Simulation summary

- In2Au2RhMg5 in P4/mbm: r2SCAN meta-GGA In 5p electron count per atom (filled states) 2.7, In 5p-band center vs. EF (occupied states) -2.90 eV
- Zr4MoHfN6 in Pm: HISS+SOC theoretical Eg 0.00 eV
- gamma-germanium(IV) nitride, Cr incorporated on the Ge sublattice, site 8a at 0.12 0.12 0.12: HSE06 hybrid DFT (remark: further charges may be stable) trap level Et − Ev (+2/0) 0.74 eV, trap depth Ec − Et (+2/0) 2.70 eV, acceptor ionization energy (0/-1) 2.28 eV, trap depth Ec − Et (0/-1) 1.16 eV, trap level Et − Ev (-1/-2) 3.26 eV, trap depth Ec − Et (-1/-2) 0.18 eV
- film of Rb3AuO(100) (Pm-3m) on RbF(100) (Fm-3m): r²SCAN+rVV10 work of separation 0.294 J/m^2, shortest nearest-neighbour distance across the interface 2.73 Å, interfacial dipole energy 0.266 eV
- LaOI on BiTeI: HSE06 with r²SCAN's spin-orbit shift theoretical band gap Eg of the bottom layer 1.17 eV, theoretical band gap Eg of the top layer 4.50 eV
- SrSbS3 in Pnma: r2SCAN meta-GGA Sr 4d projected DOS at the Fermi level (states/eV per Sr atom) 0.037, Sb 5s projected DOS at the Fermi level (states/eV per Sb atom) 0.26, Sb 5p projected DOS at the Fermi level (states/eV per Sb atom) 0.050, S 3p projected DOS at the Fermi level (states/eV per S atom) 0.28
- Ho3TbS6 in P21/m, Ho self-interstitial, in the growth that favours it most: r²SCAN with HSE06 band edges (remark: further charges may be stable) midgap formation energy -0.47 eV
- LaY15Pt16P16 in Fmm2: r2SCAN meta-GGA formation energy per atom -1.52 eV atom⁻¹
- TaAlN2 in P3m1, (11-20) surface, 9.3 Å film: AM05 electron work function 3.22 eV
- molybdenum oxide dichloride in C2/m: DFT (PBE) formation energy per atom -1.36 eV atom⁻¹; vs experiment: formation enthalpy = -126 kcal/mol (298 K)
- GaIn3Sr in I4mm: r2SCAN meta-GGA formation energy per atom -0.42 eV atom⁻¹
- VWSe2Te2 in P-6m2: HSE06 hybrid DFT (remark: doubtful: it includes the strain energy of another functional's geometry) formation energy per atom -0.50 eV atom⁻¹
- K2PtP2O8 in P-3: r2SCAN meta-GGA convex hull distance ΔE_hull 21 meV/atom, cohesive energy of the solid 4.84 eV atom⁻¹, mass per unit volume 4.10 g/cm3, DFT+SOC formation energy -2.018 eV atom⁻¹
- Ir2EuBa3O9 in C2/c: r2SCAN meta-GGA size of the spin moment per europium atom with spin-orbit interaction included 5.95 μ_B, size of the spin moment per iridium atom with spin-orbit interaction included 0.19 μ_B, net spin moment with SOC 5.09 μB per formula unit
- TaMoCo5Pt in C2: r2SCAN meta-GGA (remark: doubtful) formation energy per atom -0.10 eV atom⁻¹
- B20 cobalt monosilicide: HSE06 hybrid DFT K0 253 GPa; vs experiment: bulk modulus = 207 GPa
- RbNaAgP in P21/m: r²SCAN+rVV10 Na NQCC (absolute value) 3.63 MHz, Na NQR frequency ν_NQR (highest line) 1.83 MHz, electric field gradient (EFG) Vzz at silver nuclei -21.7 ×10²¹ V/m², asymmetry parameter of the electric field gradient at Ag 0.28, electric field gradient (EFG) Vzz at phosphorus nuclei -2.63 ×10²¹ V/m², asymmetry parameter of the electric field gradient at P 0.61
- Fe13Mn3 in Amm2, (211) slab: r2SCAN meta-GGA specific surface energy 2.40 J/m^2
- Ti3WMo2B4 in Amm2: r2SCAN meta-GGA C44 218 GPa, C55 208 GPa, C66 214 GPa
- Al2NiCuAg4Te8 in C2: SOGGA N(E) within ~0.4 eV of EF 0.583 states/eV per atom
- Mn2BaCs3Br9 in P-3m1: r²SCAN+U+rVV10 n-type DOS effective mass 0.45 m₀, effective density of states for electrons at T = 300 K 7.5e+18 cm⁻³, separation between the lowest conduction band and the next one of the same spin 0.11 eV, effective hole mass 6.3 m₀, hole density-of-states effective mass 13 m₀, hole effective density of states (Nv) at 300 K 1.2e+21 cm⁻³
- Sn3MgSc2 in C2/c: r2SCAN meta-GGA C44 18.1 GPa, C55 49.3 GPa, C66 25.6 GPa, C15 9.5 GPa, C25 0.8 GPa, C35 7.2 GPa
- Cs2SnP2Se6 in P21/c: r²SCAN+D3 formation energy per atom -0.72 eV atom⁻¹
- Ga2BaGe2O8 in P21/c, at 600 K: r2SCAN meta-GGA grain-interior phonon thermal conductivity parallel to a at 100 nm grain size 1.2 W/(m·K), lattice contribution to the thermal conductivity along b within one grain of size 100 nm 1.2 W/(m·K), κL along c in a single 100 nm grain 1.1 W/(m·K)